DFT results

CsCl-type HfRu
functional: PBEsol+SOC
DOS within ~0.2 eV of E_F: 0.232 states/eV per atom
Fermi velocity averaged over the Fermi surface: 7.165 10⁵ m/s

C15 ZrMo2 (space group Fd-3m), pressure: 5 GPa
functional: WC+SOC
DOS within ~0.2 eV of E_F: 0.540 states/eV per atom

molybdenum (space group Im-3m)
functional: GGA-PBE
DOS within ~0.2 eV of E_F: 0.633 states/eV per atom
Fermi velocity averaged over the Fermi surface: 7.740 10⁵ m/s
G_Hill: 117.5 GPa
VRH Young's modulus: 306.5 GPa
elastic stiffness coefficient c11: 460.5 GPa
elastic stiffness coefficient c12: 161.6 GPa
experiment: shear modulus = 120 GPa (polycrystal, arc-cast), Young's modulus = 324 GPa (bcc, 298 K), C11 = 440.8 GPa (single crystal, 298 K, adiabatic), C12 = 163 GPa (body-centered cubic, quoted earlier experiment)

D022 niobium trialuminide (space group I4/mmm), pressure: 15 GPa
functional: GGA-PBE
remark: doubtful
DOS within ~0.2 eV of E_F: 0.117 states/eV per atom

NbW2CN2 (space group P-6m2)
functional: GGA-PBE
DOS within ~0.2 eV of E_F: 0.306 states/eV per atom

hexagonal nickel nitride
functional: r2SCAN+rVV10
DOS within ~0.2 eV of E_F: 0.555 states/eV per atom

diplatinum silicide (space group I4/mmm), +1% biaxial strain in (001), no Poisson relaxation
functional: GGA-PBE
DOS within ~0.2 eV of E_F: 0.264 states/eV per atom
Fermi velocity averaged over the Fermi surface: 9.990 10⁵ m/s
strain energy E_s: 4.977 meV atom⁻¹
average in-plane stress (σ_xx + σ_yy)/2 (tensile > 0): 4.728 GPa

Cu2RhAg (space group P3m1), on the lattice of Ru2RhAg
functional: GGA-PBE
DOS within ~0.2 eV of E_F: 0.801 states/eV per atom
Fermi velocity averaged over the Fermi surface: 3.863 10⁵ m/s